DFT results

DFT (r2SCAN) run on hexagonal YNiP [P6_3/mmc] (remark: without LO-TO splitting) finished: highest optical phonon frequency at Γ = 353 cm⁻¹
PBE+D3 run on 1T-ZrS2 (remark: without LO-TO splitting) finished: highest optical phonon frequency at Γ = 323 cm⁻¹ [observed: highest zone-centre phonon 332.7 cm⁻¹ (1T trigonal (phase I), powder, Raman scattering)]
rev-vdW-DF2 run on WC-type ZrTe, +2.4% biaxial strain in the (10-10) plane (remark: without LO-TO splitting) finished: highest optical phonon frequency at Γ = 193 cm⁻¹
DFT (r2SCAN) run on tetragonal U2RhC2 [I4/mmm] (remark: without LO-TO splitting) finished: highest optical phonon frequency at Γ = 598 cm⁻¹
DFT (r2SCAN) run on tetragonal LaIr5Al2 [I4/mmm] (remark: without LO-TO splitting) finished: highest optical phonon frequency at Γ = 366 cm⁻¹
DFT (PBEsol) run on chalcopyrite ZnGeAs2 [I-42d] (remark: without LO-TO splitting) finished: highest optical phonon frequency at Γ = 268 cm⁻¹ [observed: highest zone-centre phonon 276 cm⁻¹ (room-temperature micro-Raman)]
PET-OMat-S (machine-learned potential) run on Ta3Nb4 [I4/mmm], +1.5% biaxial strain in the (110) plane, other dimensions held (remark: without LO-TO splitting) finished: highest optical phonon frequency at Γ = 182 cm⁻¹
r²SCAN+U run on monoclinic Ca4MnO5 [C2/m] (remark: without LO-TO splitting) finished: highest optical phonon frequency at Γ = 488 cm⁻¹
PET-OMat-S (machine-learned potential) run on tetragonal Co2FeGa [P4/mmm], on the lattice of Co2FeAl (remark: without LO-TO splitting) finished: highest optical phonon frequency at Γ = 290 cm⁻¹
HISS run on cubic Pt7In [Fm-3m] (remark: without LO-TO splitting) finished: highest optical phonon frequency at Γ = 208 cm⁻¹
PET-OMAD-S (machine-learned potential) run on monoclinic Sr4In4AsP3 [Pm] (remark: without LO-TO splitting) finished: highest optical phonon frequency at Γ = 309 cm⁻¹
PET-OMat-S (machine-learned potential) run on PdCoPt2 [P4/mmm] (remark: without LO-TO splitting) finished: highest optical phonon frequency at Γ = 209 cm⁻¹
DFT (r2SCAN) run on triclinic RbY(SeO3)Cl2 [P-1] (remark: without LO-TO splitting) finished: highest optical phonon frequency at Γ = 862 cm⁻¹
DFT (r2SCAN) run on LaTaO4 [I41/a], +2.4% biaxial strain in the (001) plane (remark: without LO-TO splitting) finished: highest optical phonon frequency at Γ = 814 cm⁻¹ [observed: unstrained LaTaO4 (P21/c): highest zone-centre phonon 832 cm⁻¹ (polycrystal, 97.5% dense, infrared reflectivity fit)]
r²SCAN+D3(BJ) run on trigonal TiPtSe4 [P-3m1] (remark: without LO-TO splitting) finished: highest optical phonon frequency at Γ = 298 cm⁻¹
DFT (PBEsol) run on D022 NbNi3, -1% uniaxial strain along [001] (remark: without LO-TO splitting) finished: highest optical phonon frequency at Γ = 248 cm⁻¹
PET-MAD-S 1.6 (machine-learned potential) run on tetragonal CuGaZn [P4/nmm] (remark: without LO-TO splitting) finished: highest optical phonon frequency at Γ = 216 cm⁻¹
hybrid DFT (HSE06) run on orthorhombic Al3B2As5 [Imm2] (remark: without LO-TO splitting) finished: highest optical phonon frequency at Γ = 618 cm⁻¹
DFT (PBEsol) run on orthorhombic Ga2InAsSb2 [Imm2], +4.5% uniaxial strain along [001], other dimensions held (remark: without LO-TO splitting) finished: highest optical phonon frequency at Γ = 214 cm⁻¹
DFT (r2SCAN) run on hexagonal CuCNO [P6_3mc] (remark: without LO-TO splitting) finished: highest optical phonon frequency at Γ = 2409 cm⁻¹
DFT (r2SCAN) run on rhombohedral InAl(BO3)2 [R-3] (remark: without LO-TO splitting) finished: highest optical phonon frequency at Γ = 1258 cm⁻¹
DFT (r2SCAN) run on orthorhombic ZrSn3F10 [Cmcm] (remark: has imaginary modes; without LO-TO splitting) finished: highest optical phonon frequency at Γ = 580 cm⁻¹
DFT (r2SCAN) run on monoclinic Sr2Cu2HfS5 [C2/m] (remark: without LO-TO splitting) finished: highest optical phonon frequency at Γ = 337 cm⁻¹
DFT (r2SCAN) run on orthorhombic BaZnTe2O7 [Ama2] (remark: without LO-TO splitting) finished: highest optical phonon frequency at Γ = 787 cm⁻¹